Formula; Space group; Case; Method; Remark; Result; measured
LuF3; R-3c, no. 167; -; r2SCAN+U+rVV10; -; volume 16.2 Å³ per atom; -
TiBeSi; I41md, no. 109; -; r²SCAN; -; formation energy per atom -0.50 eV per atom; -
KSnBr3; Cmcm; -; an independent-particle absorption spectrum (r2SCAN+rVV10, shifted to HSE06's gap); -; "birefringence Δn at 589 nm 0.168; index of refraction at 589 nm 2.26; calculated absorption onset offset E_onset − E_g 0.21 eV"; -
K2Pb2Si2O7; P-3m1, no. 164; -; r²SCAN; -; "volumetric mass density 5.19 g/cm^3; energy above the convex hull of competing phases -52 meV/atom; cohesive energy of the solid 5.14 eV per atom"; -
ordered Cs0.5K0.5FeO2; I-4, no. 82; -; r²SCAN; -; magnetic moment 0.00 μ_B/atom; -
Mg4ZrSnO8; P2/m, no. 10; -; LAK; -; calculated bandgap 4.50 eV; -
YGaN2; P3m1, no. 156; -1% equibiaxial strain in (0001); PBEsol; -; effective mass of electrons 0.15 m_e; -
3R-WS2; -; two-dimensional crystal, 2 monolayers; PBE+D3(BJ); -; cleaving energy 0.57 J/m²; -
LaCu4PO; P-3, no. 147; -; r2SCAN+rVV10; -; "volumetric mass density 7.14 g/cm^3; energy above the convex hull of competing phases 129 meV/atom; cohesive energy of the solid 4.90 eV per atom; D(E_F) 0.30 per eV per atom"; -
Li2HgO2; I4/mmm, no. 139; -; PBE; -; magnetic moment 0.00 μ_B/atom; -
Nd2TiO3S2; Immm, no. 71; -; r²SCAN; 4f moments left out; magnetic moment 0.00 μ_B/atom; -
KCaBi2O6; Pmc21, no. 26; -; r²SCAN; -; "energy above the convex hull of competing phases 16 meV/atom; D(E_F) 0.11 per eV per atom"; -
galena (PbS); Fm-3m, no. 225; -; r²SCAN; -; "volumetric mass density 7.45 g/cm^3; energy above the convex hull of competing phases -367 meV/atom; cohesive energy of the solid 3.55 eV per atom"; density 7.6 g/cm³ (galena), cohesive energy 2.95 eV per atom (heats of formation)
Ga2S2Te; I41md, no. 109; neutral native Ga interstitial, supercell size: 30 atoms; PBEsol; -; largest host-atom relaxation distance 0.706 Å; -
ErVO4; I41/amd, no. 141; -; r2SCAN, of the electrons alone, at long wavelengths; -; "optical index n 2.003; birefringence δ 0.188"; -
GaAs; R-3m, no. 166; -; r²SCAN; without LO-TO splitting; highest Γ-point phonon frequency 278 cm-1; GaAs (F-43m): highest zone-centre phonon 268.2 cm⁻¹ (far-infrared ellipsometry)
NiCuAl; P3m1; -; PBEsol; -; "product of resistivity and electron mean free path, averaged over directions 8.519 10⁻¹⁶ Ω m²; resistivity–mean free path product in the basal plane 8.706 10⁻¹⁶ Ω m²; ρλ product along [001] 8.168 10⁻¹⁶ Ω m²; Poisson's ratio (Voigt–Reuss–Hill average) 0.327; longitudinal acoustic velocity (polycrystalline average) 5.807 km s⁻¹; aggregate shear-wave velocity V_S 2.943 km s⁻¹"; -
ordered MgTe0.25Se0.5S0.25; I-42m, no. 121; -; a fit to the RPA's screening (on r2SCAN's bands); -; screening wavenumber 1.14 Å⁻¹; -
Lu3AgN; Pm-3m, no. 221; -; r²SCAN; -; magnetic moment 0.21 μ_B/atom; -
Li2Y2S3; R-3m; -; r2SCAN+rVV10; -; "width of the transparency window above the lowest plasmon 1.03 eV; hyperbolic bandwidth 1.23 eV; chroma 16; perceptual lightness L* 73; a* (+ red, − green) -15; b* value -3"; -
NaAlSiS4; I222; -; HSEsol; -; magnetic moment 0.00 μ_B/atom; -
AlCrSbO6; P312, no. 149; -; r2SCAN+U; -; "volumetric mass density 5.65 g/cm^3; energy above the convex hull of competing phases 71 meV/atom"; -
NiAs-type PtPb; -; -; PBE; -; volume 23.2 Å³ per atom; volume 21.49 Å³/atom (diffraction)
Ca3InN; Pm-3m, no. 221; -; r2SCAN+rVV10; -; magnetic moment 0.00 μ_B/atom; -